Computed values

DFT-r2SCAN gives CaPdAl (Pbcm) a magnitude of e²qQ/h at the Al site of 7.79 MHz and a highest-frequency Al NQR line of 2.25 MHz. DFT-r2SCAN predicts that ScPt2Si (Cmcm) has an unscreened plasma energy of the conduction electrons of 3.75 eV, a minimum principal-axis bare plasma energy ħω_p,min of 2.91 eV, a lowest plasmon frequency of 17.64 eV, a solar absorptance of an opaque sample of 51 %, a visible light transmittance of a 10 nm film of 20 % and a width of the energy range where the principal components of Re ε differ in sign of 0.07 eV. DFT-r2SCAN gives AgAlO2 (P63/mmc) (+2% biaxial strain in the (0001) plane) a strain perpendicular to the (0001) plane of -0.536 %. DFT-r2SCAN predicts that K2PtCl4F2 (I4/mmm) has a DOS effective mass m_d* of the conduction band of 2.0 m_0, an effective conduction band density of states (300 K) of 7.1e+19 cm^-3, a spacing of the two lowest CBs of 1.01 eV, a m_h* of 3.7 m_0, a m*_DOS,h of 8.4 m_0 and an effective valence band density of states (300 K) of 6.1e+20 cm^-3. DFT-r2SCAN gives Sc3MgZn4 (I4/mmm) a density of states at the Fermi level of 0.40 per eV per atom. DFT-HSE06 gives Ir2Pd2CoNi3Si4 (Fmm2) (+2.25% shear strain between [010] and [100]) a N(E) within ~0.4 eV of E_F of 0.317 states/eV per atom, an E_strain of 2.103 meV/atom and a shear stress τ of 2.489 GPa. DFT-r2SCAN gives SrAg4Al9 (I4/mcm) a strontium electric field gradient (V_zz) of 0.92 ×10²¹ V/m², a strontium electric field gradient (EFG) asymmetry parameter of 0.00, a magnitude of e²qQ/h at the Sr site of 6.81 MHz, a highest-frequency Sr NQR line of 1.14 MHz, a silver electric field gradient (V_zz) of -3.73 ×10²¹ V/m² and a silver electric field gradient (EFG) asymmetry parameter of 0.76. DFT-r2SCAN gives Sn-119 Moessbauer spectrometry of La2Cu2SnSi (P-6m2) a Sn Mössbauer isomer shift with respect to CaSnO3 or SnO2 of 1.71 mm/s, a Mössbauer quadrupole splitting of tin of 0.08 mm/s, a tin electric field gradient (V_zz) of -0.91 ×10²¹ V/m² and a tin electric field gradient (EFG) asymmetry parameter of 0.00. r²SCAN+U+rVV10 predicts that Rb3TiBr6 (P21/c) has an energy above hull (E_hull) of 18 meV/atom and a crystal density of 3.67 g/cc. DFT-r2SCAN gives Ni4RhPt (P4/mmm) a real dielectric function ε_1(633 nm) of -18 and an ε_2 at 633 nm of 22. DFT-r2SCAN predicts that Sc3Pt2 (P-3m1) has a shear modulus of elasticity of 48.5 GPa, an elastic modulus of 128 GPa, a Poisson's ratio ν of 0.32, a crystal density of 8.59 g/cc, a K of 117 GPa and a universal elastic anisotropy index of 0.47. DFT-r2SCAN predicts that La2Pt2O7 (Fd-3m) (at 600 K) has a lattice contribution to the thermal conductivity of 5.7 W/mK, a phonon thermal conductivity of the isotopically pure crystal of 5.7 W/mK, a phonon thermal conductivity for a grain size of 100 nm of 3.7 W/mK, a thermal diffusivity α (lattice only) of 2.0 mm²/s, a ρc_v of 2.91 MJ/(m³ K) and a heat-capacity-weighted anharmonic phonon linewidth as a percentage of frequency of 3.4. DFT-r2SCAN predicts that Ag2RhF8 (C2/m) has an energy above hull (E_hull) of 43 meV/atom, an E_coh of 3.13 eV/atom and a crystal density of 5.16 g/cc. DFT-r2SCAN predicts that RbBrO3 (rubidium bromate) (R3m) has an in-plane (ab) electron effective mass of 0.89 m_0 and an electron m* (∥ c) of 0.85 m_0. r²SCAN+rVV10 predicts that Cs2MgU2Te6 (C2/m) has a plasma frequency of 0.23 eV, a √⟨v_F²⟩ of 0.92 ×10⁵ m/s, a bulk resistivity × electron mean free path of 964 ×10⁻¹⁶ Ω m², a lowest Drude plasma frequency of 0.03 eV, a Drude plasma energy (maximum over directions) of 0.31 eV and a product of bulk resistivity and mean free path (ρ_0λ) along the optimal axis of 538 ×10⁻¹⁶ Ω m². DFT-r2SCAN gives TaW2Mo2 (10-11) (R-3m) a workfunction of 3.67 eV. DFT-r2SCAN predicts that D019 WIr3 (P63/mmc) has an atomic volume of 14.5 A^3/atom. In experiments on it, the volume is 14.35 Å³/atom (diffraction). DFT-r2SCAN gives K3LiHf2S6 (C2/m) a formation energy from the elements of -1.74 eV/atom. DFT-r2SCAN gives HfVFe (Imma) a saturation magnetisation μ_0M_s of 0.12 T and a spin polarization at the Fermi level of 17 %. r²SCAN+U predicts that Ba3NiSb2O9 (P63/mmc) has a single-axis rms displacement u_rms (Ba, 0 K) of 0.037 Å, a single-axis rms displacement u_rms (Ni, 0 K) of 0.040 Å, a single-axis rms displacement u_rms (Sb, 0 K) of 0.029 Å and a single-axis rms displacement u_rms (O, 0 K) of 0.061 Å. TM predicts that Nb2Ni (I4/mcm) has a N(E) within ~0.2 eV of E_F of 1.166 states/eV per atom. r²SCAN+rVV10 with HSE06 band edges predicts that monoclinic Ni3Sn4 (100)/cubic MgS (100) (remark: this method failed a lab check: a barrier's change between two metals on one substrate) has a φ_Bn of 1.18 eV and a φ_Bp of 2.65 eV. DFT-r2SCAN gives TmAu4 (I4/m) a plasma frequency of 5.13 eV, a √⟨v_F²⟩ of 8.21 ×10⁵ m/s, a bulk resistivity × electron mean free path of 16.6 ×10⁻¹⁶ Ω m², a lowest Drude plasma frequency of 5.10 eV, a Drude plasma energy (maximum over directions) of 5.14 eV and a product of bulk resistivity and mean free path (ρ_0λ) along the optimal axis of 15.9 ×10⁻¹⁶ Ω m². r²SCAN+U predicts that NiGa2O4 (Imma) has an energy above hull (E_hull) of 97 meV/atom and a crystal density of 6.01 g/cc.